First-principles data

Experiment gives the (110) surface of Rh (Fm-3m) a work function of 4.8 eV ((110) face). With r2SCAN, we obtain for a (110) slab of metallic rhodium (Rh) an E_vac − E_F of 4.49 eV. Calculations on Ti₅Ta₂Nb₂ [P1̄, triclinic] with r2SCAN yield a per-atom electron population of the occupied Ti(3d) states of 2.9, an occupied Ti 3d band center relative to the Fermi level of -1.23 eV, a per-atom electron population of the occupied Ta(5d) states of 4.1, an occupied Ta 5d band center relative to the Fermi level of -1.74 eV, a per-atom electron population of the occupied Nb(4d) states of 4.5 and an occupied Nb 4d band center relative to the Fermi level of -1.61 eV. With r2SCAN, we obtain for Ba2Ag(BO3)2 [C2/m] a K/G of 2.51, a P-wave velocity V_P of 4.45 km/s, a transverse sound velocity of 2.27 km/s, a mean sound velocity v_m of 2.54 km/s, a Debye characteristic temperature of 312 K and a minimum phonon thermal conductivity of 0.85 W/m-K. Calculations on Ra₅Al₅Pb [P6̄m2, hexagonal] with r2SCAN yield a C_abs/V of a small sphere in water (400–700 nm) of 15 μm²/μm³ and a C_abs/V of a small sphere in water (700–1350 nm) of 4.0 μm²/μm³. With r2SCAN, we obtain for Y₄Ru₃Au [P4/mmm, tetragonal] an unscreened plasma energy of the conduction electrons of 4.69 eV, a minimum unscreened ħω_p over polarizations of 4.39 eV, an energy of the lowest plasmon mode of 11.74 eV, a LSPR quality factor −ε′/ε″ (λ = 633 nm) of 0.06, an absorptance averaged over the solar spectrum in the opaque limit of 40 % and a luminous transmittance of a 10 nm thick film of 33 %. With LDA, we obtain for TiAu₄ [I4/m, tetragonal] a density of states N(E) averaged over approximately E_F ± 0.2 eV of 0.690 states/eV per atom. Calculations on a 2D sheet of PbAt₂ (parallel-stacked bilayer, At on top of Pb) with r²SCAN+rVV10 yield a computed minimum direct energy gap of 2.265 eV. With r²SCAN + spin-orbit coupling, we obtain for conduction electrons in RbSmS₂ [R3̄m, rhombohedral] a Seebeck coefficient at 300 K and a carrier concentration of 1e+18 cm⁻³ of -534 uV/K, a Seebeck coefficient at 300 K and a carrier concentration of 1e+19 cm⁻³ of -337 uV/K, a Seebeck coefficient at 300 K and a carrier concentration of 1e+20 cm⁻³ of -155 uV/K and a Seebeck coefficient at 300 K and a carrier concentration of 1e+21 cm⁻³ of -42 uV/K. Calculations on SrScO(AsO₄) [C2/c, monoclinic] with r²SCAN + spin-orbit coupling yield a SOC-induced valence-band spin splitting of 0.00 meV, a valence-band spin-splitting strength α_v of 0.00 eV Å, a spin-orbit-induced spin splitting in the conduction band of 0.00 meV and a linear spin-splitting coefficient of the conduction band of 0.00 eV Å. With r2SCAN, we obtain for SrYMg2 [P4/mmm] an atomic volume of 31.9 Å^3/atom. Calculations on V₂Co₂Ir₂ZnAl [P4̄m2, tetragonal] with r2SCAN yield a per-atom electron population of the occupied V(3d) states of 3.9, an occupied V 3d band center relative to the Fermi level of -2.69 eV, a per-atom electron population of the occupied Co(3d) states of 7.8, an occupied Co 3d band center relative to the Fermi level of -2.48 eV, a per-atom electron population of the occupied Ir(5d) states of 8.1 and an occupied Ir 5d band center relative to the Fermi level of -3.79 eV. Calculations on LaNi₂In [Amm2, orthorhombic] with SevenNet-l3i5 (machine-learned potential) yield a Hill shear modulus of 22.46 GPa, an E_VRH of 61.77 GPa, an energy relative to the Pmma phase of 78.13 meV per atom, a Poisson's ratio (Voigt–Reuss–Hill average) of 0.375, an aggregate compressional wave velocity V_P of 3.760 km/s and an isotropic aggregate V_S of 1.680 km/s. Calculations on Y₂ZrIr₃ [P4/mmm, tetragonal] (biaxially strained by -2% in the (001) plane) with PET-MAD-S 1.6 (machine-learned potential) yield a strain energy per atom of 8.341 meV per atom and an average in-plane stress (σ_xx + σ_yy)/2 (tensile > 0) of -3.620 GPa. With HSE06+D3, we obtain for Mg₂TeBr₂ [R3m, rhombohedral] an atomic volume of 25.5 Å^3/atom. Calculations on the InP₀.₅₆₂₅As₀.₄₃₇₅/Al₀.₇₅In₀.₂₅As heterojunction, pseudomorphic on InP(110) with HSE06 + spin-orbit coupling yield a conduction band offset (Al0.75In0.25As relative to InP0.5625As0.4375) of 0.625 eV, a valence band offset (InP0.5625As0.4375 relative to Al0.75In0.25As) of 0.168 eV, a computed bandgap of InP0.5625As0.4375 of 0.919 eV and a computed bandgap of Al0.75In0.25As of 1.713 eV. Calculations on Si(001) covered by Lu₃Si₅, with Ga segregation with r²SCAN with HSE06 band edges (remark: this method failed its lab check) yield an E_c − E_F at the interface of 0.06 eV and an E_F − E_v at the interface of 1.06 eV. With rev-vdW-DF2, we obtain for a 2D sheet of GaTeSiAs (bilayer, parallel stacking, Te over Te) a binding energy per unit area between the two layers of 0.279 J/m². With PBEsol, we obtain for In₇P₃As₃Sb [Imm2, orthorhombic] an atomic volume of 27.8 Å^3/atom. Calculations on Sc₆SiBi₂ [P6̄2m, hexagonal] with r2SCAN yield a wavelength at the reflectance minimum of 530 nm and a dip reflectance of 38 %. With OFR2, we obtain for Pt_Cu (site 2 of 6) in Cu₁₅In₄ [P4/mmm, tetragonal] (6.67% Pt doping) a density of states N(E) averaged over approximately E_F ± 0.4 eV of 0.303 states/eV per atom. Calculations on the (010) surface of TiW [Pmmn] (ending in TiW over TiW) with r2SCAN yield a mean surface excess energy per unit area of 2.81 J/m² and a mean surface stress (f_xx + f_yy)/2 (tension positive) of 1.9 N/m. With r²SCAN+rVV10, we obtain for CuSBr [P3̄m1, trigonal] an ε″ (interband, 0.5 eV) of 34, an ε″ (interband, 0.75 eV) of 33, an ε″ (interband, 1 eV) of 46, an ε″ (interband, 1.25 eV) of 17, an ε″ (interband, 1.5 eV) of 5.0 and an ε″ (interband, 2 eV) of 0.84. Calculations on ScFe₃Ge₂ [P6₃/mmc, hexagonal] with r2SCAN yield a net magnetization of 0.87 T and a spin polarization P at the Fermi energy of -27 %. With r2SCAN, we obtain for Fr₂NaHgF₆ [Fm3̄m, cubic] an ε″ (interband, 3 eV) of 0.75 and an ε″ (interband, 5 eV) of 0.01. With r²SCAN + spin-orbit coupling, we obtain for hole transport in RbCd₄As₃ [R3̄m, rhombohedral] (remark: The undoped crystal's own electrons and holes change the coefficient by 10 μV/K or more up to 10¹⁹ per cm³ at 300 K, up to 10²⁰ at 600 K and up to 10²⁰ at 900 K, and the second set's often at heavier doping and lower temperature too. Those values, of which some even have their sign reversed, hang on the gap, and on giving electrons and holes the same relaxation time. r2SCAN usually makes a gap too narrow) a peak thermoelectric power factor per relaxation time at 300 K for a thermopower magnitude of 100 μV/K or more of 3.4 ×10¹⁰ W/(m K² s) and a peak thermoelectric power factor per relaxation time at 600 K for a thermopower magnitude of 100 μV/K or more of 13 ×10¹⁰ W/(m K² s). Calculations on a (100) slab of dihafnium nitride (Hf₂N) [Pnnm, orthorhombic] (Hf termination above N) with r2SCAN yield a mean of the two principal surface stresses (tension positive) of 7.9 N/m. Calculations on SnMoS₄ [Cm, monoclinic] with SCAN+rVV10 yield a computed bandgap energy of 0.00 eV. With r²SCAN+D3(BJ), we obtain for tellurium disulfide (TeS₂) [R3̄m, rhombohedral] (biaxially strained by -3% in the (0001) plane) a frequency of the lowest Γ-point optical mode (negative values denote imaginary frequencies) of 75.99 cm⁻¹. With r²SCAN+rVV10, we obtain for BeSe2O5 [P-1] a ΔE_hull of 0.0 meV per atom, a cohesive energy E_c of 4.27 eV per atom and a mass per unit volume of 3.78 g cm⁻³. With r2SCAN, we obtain for BaCa2YAu4 [R-3m] (remark: metallic, and in good metals electrons carry most of the heat) a K/G of 2.13, a P-wave velocity V_P of 2.76 km/s, a transverse sound velocity of 1.48 km/s, a mean sound velocity v_m of 1.66 km/s, a Debye characteristic temperature of 166 K and a minimum phonon thermal conductivity of 0.36 W/m-K. Calculations on Yb₅Pt₃ [P6₃/mcm, hexagonal] with r2SCAN (remark: metallic, and in good metals electrons carry most of the heat) yield a K/G of 2.14, a P-wave velocity V_P of 2.94 km/s, a transverse sound velocity of 1.58 km/s, a mean sound velocity v_m of 1.76 km/s, a Debye characteristic temperature of 183 K and a minimum phonon thermal conductivity of 0.41 W/m-K. With r2SCAN, we obtain for praseodymium hexaboride (PrB₆) [Pm3̄m, cubic] a perceptual lightness L* of 41, a CIELAB red-green coordinate a* of 15, a b* coordinate in CIELAB colour space of -27 and a C* (CIELAB color) of 31.